{"formula": "Fe5Si7", "sg": "I4mm, #107", "case": "(001) plane strained biaxially by -3%, remaining dimensions unchanged", "xc": "GGA-PBEsol", "density of states within about 0.4 eV of the Fermi level [states/eV per atom]": 0.786, "spin polarisation near the Fermi level [%]": -16.97, "largest spin moment on one atom [μB]": 0.391, "mean in-plane stress, positive in tension [GPa]": -16.57}
{"formula": "Co2AsTe2", "sg": "P63/mmc", "xc": "r²SCAN+rVV10", "interband ε2 (0.5 eV)": 22, "interband ε2 (0.75 eV)": 38, "interband ε2 (1 eV)": 31, "interband ε2 (1.25 eV)": 26, "interband ε2 (1.5 eV)": 33, "interband ε2 (2 eV)": 16}
{"formula": "Cu2MnAl Heusler alloy", "sg": "Fm-3m, #225", "xc": "r²SCAN", "mean Bader basin volume (Cu) [Å³]": 15.8, "mean Bader basin volume (Mn) [Å³]": 11.7, "mean Bader basin volume (Al) [Å³]": 8.2}
{"formula": "Hg3SnO2F6", "sg": "P-3m1, #164", "xc": "r²SCAN+rVV10", "mean Bader charge (Hg) [e]": 1.17, "mean Bader charge (Sn) [e]": 2.83, "mean Bader charge (O) [e]": -0.91, "mean Bader charge (F) [e]": -0.76}
{"formula": "Cs2AgAs", "sg": "Cmcm", "xc": "r²SCAN+D4", "energy of formation [eV per atom]": -0.45}
{"formula": "BaInNbO5", "sg": "C2/c, #15", "xc": "r²SCAN", "energy above hull [meV/atom]": 108, "cohesive energy [eV/atom]": 5.79, "density [g/cm³]": 5.62}
{"formula": "Sc4GaN2S", "sg": "P-6m2", "xc": "r²SCAN", "field gradient Vzz (Ga) [×10²¹ V/m²]": -18.0, "field gradient's asymmetry (Ga)": 0.00, "quadrupole coupling size (Ga) [MHz]": 74.4, "highest NQR line (Ga) [MHz]": 37.2, "field gradient Vzz (N) [×10²¹ V/m²]": 0.16, "field gradient's asymmetry (N)": 0.00}
{"formula": "SrMgPt2Zn", "sg": "I-4m2", "case": "neutral Zn-on-Pt antisite, 25-atom cell, from the pure elements", "xc": "SCAN+rVV10", "remark": "doubtful: it includes the strain energy of another functional's geometry", "defect formation energy [eV]": 1.49}
{"formula": "InS", "sg": "P-6m2, #187", "xc": "r²SCAN + SOC", "undoped Seebeck coefficient (900 K) [μV/K]": -300}
{"formula": "CoGa2Al6", "sg": "Immm, #71", "xc": "r²SCAN", "unscreened plasma energy of free electrons [eV]": 4.73, "least unscreened plasma energy over polarisations [eV]": 4.57, "lowest plasmon [eV]": 15.44, "sunlight absorbed by an opaque piece [%]": 44, "daylight through a 10 nm film [%]": 12, "width of hyperbolic range [eV]": 0.00}
{"formula": "Sr3AlO4F", "sg": "I4/mcm", "xc": "an estimate of Ce³⁺'s light (r²SCAN+U ΔSCF and a learned potential's force constants, scaled to measurement)", "estimated energy of Ce³⁺'s 5d-4f emission [eV]": 3.20}
{"formula": "Cs2RbBr3", "sg": "P-3m1, #164", "xc": "GGA-PBEsol", "mean electron mass [electron masses]": 0.36}